First-principles data

- TlPb2Cl5 [P2_1/c, #14]: r²SCAN+rVV10 highest phonon frequency ω_max 226 cm^-1, highest long-wavelength LO phonon frequency ω_LO 226 cm^-1, phonon band center 106 cm^-1, Debye temperature from the first moment of the phonon density of states 202 K, largest phonon band gap 0 cm^-1, ZPVE 19.6 meV/atom
- CsNCO [R3m]: WC lowest optical phonon frequency at Γ (imaginary shown as negative) 97.98 cm^-1
- InGaSe3 [Cmc2_1, #36]: r²SCAN+rVV10 bulk elastic modulus 32 GPa
- FeSnOS [P4/nmm, #129]: r2SCAN meta-GGA magnetic moment 0.00 μB/atom
- Ba3CrN3 [P63/m]: r²SCAN+SOC (remark: The undoped crystal's own electrons and holes change the coefficient by 10 μV/K or more up to 10²⁰ per cm³ at 300 K, up to 10²¹ at 600 K and up to 10²¹ at 900 K, and the second set's often at heavier doping and lower temperature too. Those values, of which some even have their sign reversed, hang on the overlap, and on giving electrons and holes the same relaxation time. r2SCAN can close a real gap. HSE06 gives these bands no gap) intrinsic Seebeck coefficient at 300 K -14 uV/K, intrinsic Seebeck coefficient at 600 K -21 uV/K, intrinsic Seebeck coefficient at 900 K -29 uV/K
- CuS [R-3m]: r²SCAN, from the Fermi surface average Drude plasma frequency 4.07 eV; vs measured: CuS (P63/mmc): plasma energy = 4.5 eV (nanostructure, Drude fit)
- Ti3SnC [Cmcm, #63]: r2SCAN meta-GGA bulk elastic modulus 140 GPa
- Ag3ZrF8 [Pm-3m, #221]: r2SCAN meta-GGA V_zz(Ag) -8.39 ×10²¹ V/m², EFG asymmetry (Ag) 0.00, V_zz(Zr) 0.00 ×10²¹ V/m², V_zz(F) 3.89 ×10²¹ V/m², EFG asymmetry (F) 0.00
- Ti3V2Si3 [P63/mcm], (10-12) surface: r2SCAN meta-GGA work function φ 4.25 eV
- Pb5Sn3 [P4/mmm, #123]: HSEsol theoretical energy band gap 0.00 eV
- Fe(BF4)2 [C2/m, #12]: r²SCAN+U+rVV10 K/μ 1.96, longitudinal wave speed c_L 3.47 km/s, transverse sound velocity 1.91 km/s, average speed of sound 2.13 km/s, θ_D 282 K, κ_min 0.80 W/(m·K)
- Zn2MoO4(TeO3) [P2_1, #4], aluminum replacing zinc (Al_Zn), 2a site at x = 0.02, y = 0, z = 0.26, growth conditions giving the lowest defect formation energy: r²SCAN with HSE06 band edges formation energy at the VBM for charge state +1 -2.27 eV, formation energy at the VBM for charge state 0 1.33 eV, formation energy at the VBM for charge state -1 5.84 eV
- Zn4Se3S [P-43m], S vacancy, in the growth that favours it most: r²SCAN with HSE06 band edges (remark: further charges may be stable) formation energy at the VBM for charge state +2 -0.85 eV, formation energy at the VBM for charge state +1 1.12 eV, formation energy at the VBM for charge state 0 2.14 eV, formation energy at the VBM for charge state -1 4.63 eV, formation energy at the VBM for charge state -2 6.94 eV, formation energy at the VBM for charge state -3 10.51 eV
- β-Mg2P2O7 [C2/m, #12]: LC-ωPBE strong optical absorption onset E_onset at 10 μm⁻¹ 14.83 eV, spectral reflectance at 589 nm 3.271 %, RI at 589 nm 1.442, extinction coefficient κ (λ = 589 nm) 0.000, RI at 193 nm 1.476, extinction coefficient κ (λ = 193 nm) 0.000; vs measured: Mg2P2O7 (P21/c): refractive index = 1.602
- Li6VCl8 [Fm-3m, #225]: r²SCAN+U root-mean-square displacement of Li along one axis at 0 K 0.107 angstrom, root-mean-square displacement of V along one axis at 0 K 0.047 angstrom, root-mean-square displacement of Cl along one axis at 0 K 0.059 angstrom
- SrScPt2Zn [I-4m2, #119]: r2SCAN meta-GGA density of states at the Fermi level with spin-orbit coupling 0.45 per eV per atom